According to PBEsol, RbN3 (space group R-3m) has an elastic stiffness constant C$_{33}$ of 39.11 GPa, an elastic stiffness constant C$_{44}$ of 2.49 GPa, a polycrystalline Poisson's ratio ν (Hill average) of 0.387, a polycrystalline longitudinal sound velocity of 3.030 km s⁻¹, an aggregate shear-wave velocity V$_S$ of 1.303 km s⁻¹ and a Debye temperature Θ$_D$ from the average sound velocity of 153.9 K.
At the PBEsol level, hexagonal niobium diboride shows an elastic stiffness constant C$_{33}$ of 466.4 GPa, an elastic stiffness constant C$_{44}$ of 236.2 GPa, a polycrystalline Poisson's ratio ν (Hill average) of 0.208, a polycrystalline longitudinal sound velocity of 9.249 km s⁻¹, an aggregate shear-wave velocity V$_S$ of 5.616 km s⁻¹ and a Debye temperature Θ$_D$ from the average sound velocity of 885.2 K. In experiments on it, the Debye temperature is 606 K (calorimetric, low-temperature heat capacity).
At the PBEsol level, niobium(IV) carbide (space group P6$_3$/mmc) shows an elastic stiffness constant C$_{33}$ of 565.8 GPa, an elastic stiffness constant C$_{44}$ of 102.6 GPa, a polycrystalline Poisson's ratio ν (Hill average) of 0.297, a polycrystalline longitudinal sound velocity of 8.038 km s⁻¹, an aggregate shear-wave velocity V$_S$ of 4.316 km s⁻¹ and a Debye temperature Θ$_D$ from the average sound velocity of 645.7 K. Experiment gives NbC (Fm-3m) a Debye temperature of 790 K (calorimetric, T³ term of the low-temperature heat capacity). Experiment gives NbC (cubic, Fm-3m) a Poisson's ratio of 0.22 (293 K).
According to PBEsol, ordered Sc$_{0.5}$Ga$_{0.5}$N (space group P3m1) has an elastic stiffness constant C$_{33}$ of 192.7 GPa, an elastic stiffness constant C$_{44}$ of 54.53 GPa, a polycrystalline Poisson's ratio ν (Hill average) of 0.335, a polycrystalline longitudinal sound velocity of 7.110 km s⁻¹, an aggregate shear-wave velocity V$_S$ of 3.541 km s⁻¹ and a Debye temperature Θ$_D$ from the average sound velocity of 506.3 K.
At the PBEsol level, InBPSb (space group R3m) ((0001) biaxial strain, ε = -1.5%) shows an elastic stiffness constant C$_{33}$ of 196.3 GPa, an elastic stiffness constant C$_{44}$ of 36.81 GPa, a strain energy of 5.563 meV per atom, a ⟨σ$_∥$⟩ (tension positive) of -2.686 GPa, a polycrystalline Poisson's ratio ν (Hill average) of 0.263 and a polycrystalline longitudinal sound velocity of 5.196 km s⁻¹.
At the PBEsol level, CaRh$_2$Si$_2$ (space group I4/mmm) shows an elastic stiffness constant C$_{33}$ of 208.2 GPa, an elastic stiffness constant C$_{44}$ of 76.59 GPa, a polycrystalline Poisson's ratio ν (Hill average) of 0.246, a polycrystalline longitudinal sound velocity of 6.310 km s⁻¹, an aggregate shear-wave velocity V$_S$ of 3.664 km s⁻¹ and a Debye temperature Θ$_D$ from the average sound velocity of 476.9 K.
At the PBE level, NaInSe$_2$ (space group R$\bar{3}$m) shows an elastic stiffness constant C$_{33}$ of 56.62 GPa, an elastic stiffness constant C$_{44}$ of 19.77 GPa, a polycrystalline Poisson's ratio ν (Hill average) of 0.243, a polycrystalline longitudinal sound velocity of 3.757 km s⁻¹, an aggregate shear-wave velocity V$_S$ of 2.190 km s⁻¹ and a Debye temperature Θ$_D$ from the average sound velocity of 246.6 K.
At the PBEsol level, GaBAs$_2$ (space group R3m) ((0001) biaxial strain, ε = +1.6%) shows an elastic stiffness constant C$_{33}$ of 213.7 GPa, an elastic stiffness constant C$_{44}$ of 58.33 GPa, a strain energy of 4.979 meV per atom, a ⟨σ$_∥$⟩ (tension positive) of 3.054 GPa, a polycrystalline Poisson's ratio ν (Hill average) of 0.204 and a polycrystalline longitudinal sound velocity of 5.645 km s⁻¹.
According to r²SCAN, ordered Zr$_{0.25}$Ti$_{0.5}$Hf$_{0.25}$N (space group P4mm) has an elastic stiffness constant C$_{33}$ of 515.5 GPa, an elastic stiffness constant C$_{44}$ of 137.9 GPa, a polycrystalline Poisson's ratio ν (Hill average) of 0.239, a polycrystalline longitudinal sound velocity of 7.762 km s⁻¹, an aggregate shear-wave velocity V$_S$ of 4.548 km s⁻¹ and a Debye temperature Θ$_D$ from the average sound velocity of 678.7 K.